Simulation summary

orthorhombic RbLaCdS$_3$ (rubidium lanthanum cadmium sulfide) [Cmcm]; HSE06; calculated band gap: 3.5 eV
chalcopyrite magnesium silicon nitride, +3% uniaxial strain along [110]; PBEsol; calculated band gap: 3.5 eV [observed: unstrained MgSiN2 (wurtzite-type superstructure, orthorhombic, Pna21): band gap 5.6 eV (powder, X-ray absorption and emission spectroscopy)]
monoclinic Cu$_2$Mg$_3$(AsO$_4$)$_3$ [C2/c]; r2SCAN; calculated band gap: 0.5 eV
orthorhombic ZnSnAsP [I2$_1$2$_1$2$_1$]; M06-SX; calculated band gap: 1.3 eV
Cr2OSBr2 [Pmmn], at 0.5 GPa; HSE06; calculated band gap: 2.2 eV
A15 Mo3Sn [Pm-3n], -1% biaxial strain in the (001) plane; HISS; calculated band gap: 0.0 eV
C13H16ClN5O3PtS [P-1]; r2SCAN+rVV10; calculated band gap: 3.4 eV
orthorhombic KCeFeSe$_3$ (potassium cerium iron selenide) [Cmcm]; r2SCAN+rVV10; calculated band gap: 0.0 eV
orthorhombic BaAg$_2$GeTe$_4$ [I222]; HSE06; calculated band gap: 0.0 eV
wurtzite-derived Mg$_2$SbN$_3$ [Cmc2$_1$]; GW (G0W0@r2SCAN); calculated band gap: 2.9 eV
rhombohedral NbBSe [R-3m]; HISS+SOC; calculated band gap: 0.0 eV
triclinic Ag$_2$ZnNiF$_6$ (silver zinc nickel fluoride) [P-1]; r2SCAN+U; calculated band gap: 2.3 eV
monoclinic C$_{14}$H$_4$N$_4$O$_2$S$_2$ [P2$_1$/c]; HSE06; calculated band gap: 2.1 eV
tetragonal Ca$_2$ZnO$_2$ClBr [I4mm]; GAM; calculated band gap: 2.1 eV
cubic neon (Ne) [Fm-3m]; HSE06+D3; calculated band gap: 14.7 eV [observed: Ne (Fm-3m): band gap 21.58 eV (at an unstated temperature, by optical transmission, on a film)]
(100) orthorhombic intermetallic Ti$_3$Zn$_2$Ga surface [Cmmm], 4.0 Å film; HSE06; calculated band gap: 0.0 eV
rhombohedral thallium bismuth selenide (TlBiSe$_2$) [R-3m]; r2SCAN+rVV10; calculated band gap: 0.3 eV
orthorhombic LiSnBr$_3$ (lithium tin bromide) [Cmc2$_1$]; HSE06; calculated band gap: 3.5 eV
tetragonal intermetallic V$_5$Al$_3$ [I4/mmm]; r2SCAN; calculated band gap: 0.0 eV
orthorhombic Cd$_4$In$_2$SiAs$_6$ [P2$_1$2$_1$2$_1$], no spin; r2SCAN+rVV10; calculated band gap: 0.1 eV
tetragonal K$_4$InBr$_4$Cl [I4/m]; HSE06; calculated band gap: 3.9 eV
cubic Sc$_3$SnB (scandium tin boride) [Pm-3m]; r2SCAN; calculated band gap: 0.0 eV
cubic intermetallic NpAl$_3$ [Pm-3m], +1.5% uniaxial strain along [110]; PBEsol (remark: not the ground state); calculated band gap: 0.0 eV
rhombohedral AgScS$_2$ (silver scandium sulfide) [R-3m]; HSE06; calculated band gap: 2.5 eV